Calculated properties

Within a learned potential, quasi-harmonic to first order, at constant pressure, on a structure that the potential relaxed and DFT didn't, Mg2Ni3Be intermetallic [R-3m, rhombohedral] is found to have a molar heat capacity Cp at 300 K using a machine-learning force field of 135.6 J/(mol K).
Zr5Os intermetallic [C2/m, monoclinic] was studied in a learned potential, harmonic, on a structure that the potential relaxed and DFT didn't, where its ω_upper/ω_lower of the lowest phonon gap (MLIP, 1 if none) equals 1, its zero-point energy from a machine-learned potential equals 25.3 meV per atom and its vibrational entropy at 298 K by a learned potential equals 224.4 J/(mol K).
Cd3HgS4 [P-43m] was studied in GGA-PBEsol, where its coefficient of linear expansion at 300 K averaged over the three principal axes equals 3.509 ×10⁻⁶ K⁻¹, its overall Grueneisen parameter (T = 300 K) equals 0.419, its heat capacity Cp at 300 K equals 186.00 J/(mol K) and its entropy at 298.15 K equals 304.40 J/(mol K).
Within r²SCAN, quasi-harmonic to first order, at constant pressure, Zn5Al intermetallic [Cmmm, orthorhombic] is found to have a r2SCAN isobaric heat capacity at 300 K of 154.8 J/(mol K).
Within GGA-PBEsol, rock-salt CsCl [Fm-3m] is found to have a coefficient of linear expansion at 300 K averaged over the three principal axes of 35.20 ×10⁻⁶ K⁻¹, an overall Grueneisen parameter (T = 300 K) of 1.580, a heat capacity Cp at 300 K of 51.68 J/(mol K) and an entropy at 298.15 K of 104.50 J/(mol K). Experiment gives CsCl (Pm-3m) a linear thermal expansion coefficient of 53 10⁻⁶/K, a Grüneisen parameter of 2.04, a heat capacity of 52.48 J/(mol K) (300 K) and a standard entropy of 101 J/(mol K) (298.15 K, evaluated compilation).
barium gold nitride (Ba2AuN) [P63/mmc, hexagonal] was studied in r²SCAN+rVV10, harmonic, at constant volume, where its Cv (r2SCAN, harmonic, T = 298 K) equals 96.0 J/(mol K).
Within PET-OMAD-S (machine-learned potential), RuOsAl2 intermetallic [P4/mmm, tetragonal] is found to have a coefficient of linear expansion at 300 K averaged over the three principal axes of 7.599 ×10⁻⁶ K⁻¹, an overall Grueneisen parameter (T = 300 K) of 1.812, a heat capacity Cp at 300 K of 89.84 J/(mol K) and an entropy at 298.15 K of 105.80 J/(mol K).
Within PET-OMAD-S (machine-learned potential), hexagonal PtSn is found to have a lowest Γ-point phonon frequency excluding acoustic modes (imaginary reported as negative) of 79.42 cm⁻¹, a coefficient of linear expansion at 300 K averaged over the three principal axes of 9.897 ×10⁻⁶ K⁻¹, a linear thermal expansivity normal to the c-axis at 300 K of 12.61 ×10⁻⁶ K⁻¹, a CTE ∥ c at 300 K of 4.474 ×10⁻⁶ K⁻¹, an overall Grueneisen parameter (T = 300 K) of 1.956 and a heat capacity Cp at 300 K of 49.26 J/(mol K). Experimentally, it has a heat capacity of 50.2 J/(mol K) (298.15 K).
Within PBEsol, quasi-harmonic to first order, at constant pressure, with the electrons' part, if any, ordered Ga0.5Al0.5Sb [P-4m2, tetragonal] is found to have a PBEsol specific heat at constant pressure at 300 K of 46.8 J/(mol K).
Mg3W2TeO12 [P2/c, monoclinic] (element: Te) was studied in r²SCAN, harmonic, at constant volume, where its Cv (r2SCAN, harmonic, T = 298 K) equals 320 J/(mol K).
Within GGA-PBEsol, tantalum (Ta) [Im-3m, cubic] is found to have a coefficient of linear expansion at 300 K averaged over the three principal axes of 6.793 ×10⁻⁶ K⁻¹, an overall Grueneisen parameter (T = 300 K) of 1.807, a heat capacity Cp at 300 K of 25.44 J/(mol K) and an entropy at 298.15 K of 41.21 J/(mol K). As measured, it has a linear thermal expansion coefficient of 6.5 10⁻⁶/K (bcc, 293 K), a Grüneisen parameter of 1.8, a heat capacity of 25.4 J/(mol K) (298.15 K, evaluated compilation) and a standard entropy of 41.5 J/(mol K) (298 K).
Within PBEsol with the coupling to phonons, LaAl intermetallic [Cmcm, orthorhombic] is found to have a linear specific heat coefficient of 2.36 mJ/(mol K²). As measured, it has a Sommerfeld coefficient of 2 mJ/(mol K²) (from the low-temperature heat capacity, on a single crystal).
α-Sn [Fd-3m] was studied in PET-OMAD-S (machine-learned potential), where its heat capacity Cp at 300 K equals 24.20 J/(mol K) and its entropy at 298.15 K equals 45.30 J/(mol K). Measurements on Sn (Fd-3m) find a heat capacity of 25.7 J/(mol K) (α, 298 K) and a standard entropy of 44.1 J/(mol K) (298.15 K, evaluated compilation).
neodymium orthoborate (NdBO3) [Pnma, orthorhombic] was studied in r²SCAN, quasi-harmonic to first order, at constant pressure, with the electrons' part, if any, where its r2SCAN isobaric heat capacity at 300 K equals 84.5 J/(mol K).
ordered Ba0.5Ca0.5Au [Pmmn, orthorhombic] was studied in PET-OMAD, harmonic, on a structure that the potential relaxed and DFT didn't, where its ω_upper/ω_lower of the lowest phonon gap (MLIP, 1 if none) equals 1.1, its zero-point energy from a machine-learned potential equals 15.5 meV per atom and its vibrational entropy at 298 K by a learned potential equals 101.6 J/(mol K).
Within PBEsol, harmonic, at constant volume, LiSn3 intermetallic [F-43m, cubic] (element: Li) is found to have a vibrational heat capacity at 298 K from PBEsol harmonic phonon calculations of 94.8 J/(mol K).
LiAgIn2Te4 [I-4] was studied in GGA-PBEsol, where its coefficient of linear expansion at 300 K averaged over the three principal axes equals 6.656 ×10⁻⁶ K⁻¹, its overall Grueneisen parameter (T = 300 K) equals 0.552, its heat capacity Cp at 300 K equals 191.60 J/(mol K) and its entropy at 298.15 K equals 355.04 J/(mol K).
CAS2 (CaAl2Si2O8) [P321, trigonal] (element: Ca) was studied in a learned potential, harmonic, on a structure that the potential relaxed and DFT didn't, where its ω_upper/ω_lower of the lowest phonon gap (MLIP, 1 if none) equals 1.05, its zero-point energy from a machine-learned potential equals 94.4 meV per atom, its vibrational entropy at 298 K by a learned potential equals 188 J/(mol K), its calcium phonon band centre from a machine-learned interatomic potential equals 191 cm⁻¹ and its single-axis rms vibrational amplitude of calcium at 298 K with a machine learning interatomic potential equals 0.086 Å. Experimentally, CaAl2Si2O8 (anorthite, P-1) has a standard entropy of 48.4 cal/(mol K) (298 K).
Ba2NCl [R-3m, rhombohedral] was studied in GGA-PBEsol, where its lowest Γ-point phonon frequency excluding acoustic modes (imaginary reported as negative) equals 67.28 cm⁻¹, its coefficient of linear expansion at 300 K averaged over the three principal axes equals 16.18 ×10⁻⁶ K⁻¹, its linear thermal expansivity normal to the c-axis at 300 K equals 16.39 ×10⁻⁶ K⁻¹, its CTE ∥ c at 300 K equals 15.76 ×10⁻⁶ K⁻¹, its overall Grueneisen parameter (T = 300 K) equals 1.516 and its heat capacity Cp at 300 K equals 97.52 J/(mol K).
Sr2AgO2I2 [I4/mmm, tetragonal] (element: O) was studied in a learned potential, harmonic, on a structure that the potential relaxed and DFT didn't, where its ω_upper/ω_lower of the lowest phonon gap (MLIP, 1 if none) equals 1, its zero-point energy from a machine-learned potential equals 31.4 meV per atom, its vibrational entropy at 298 K by a learned potential equals 259.0 J/(mol K), its oxygen phonon band centre from a machine-learned interatomic potential equals 315 cm⁻¹ and its single-axis rms vibrational amplitude of oxygen at 298 K with a machine learning interatomic potential equals 0.113 Å.
Within GGA-PBEsol, blue gold (AuIn2) (at 1 GPa) is found to have a lowest Γ-point phonon frequency excluding acoustic modes (imaginary reported as negative) of 121.9 cm⁻¹, a coefficient of linear expansion at 300 K averaged over the three principal axes of 15.51 ×10⁻⁶ K⁻¹, an overall Grueneisen parameter (T = 300 K) of 2.005, a heat capacity Cp at 300 K of 75.99 J/(mol K) and an entropy at 298.15 K of 137.88 J/(mol K).
Within PBEsol, harmonic, at constant volume, potassium tantalum sulfide (KTaS3) [Cc, monoclinic] (element: K) is found to have a vibrational heat capacity at 298 K from PBEsol harmonic phonon calculations of 114.0 J/(mol K).
Within PBEsol+DMFT at 600 K with a fixed double counting, Co5S8 [F-43m] (double counting: fixed, kelvin: 600) is found to have a magnetic-ion character at the poorer band edge in DMFT, set to 0 if gapless or if a wide band determines the gap of 0.0 % and an electronic heat capacity coefficient by DMFT of 36 mJ/(mol K²).
Within PBEsol, quasi-harmonic to first order, at constant pressure, with the electrons' part, if any, LuPa2Sc2Pt5 intermetallic [Cmcm, orthorhombic] is found to have a PBEsol specific heat at constant pressure at 300 K of 253 J/(mol K).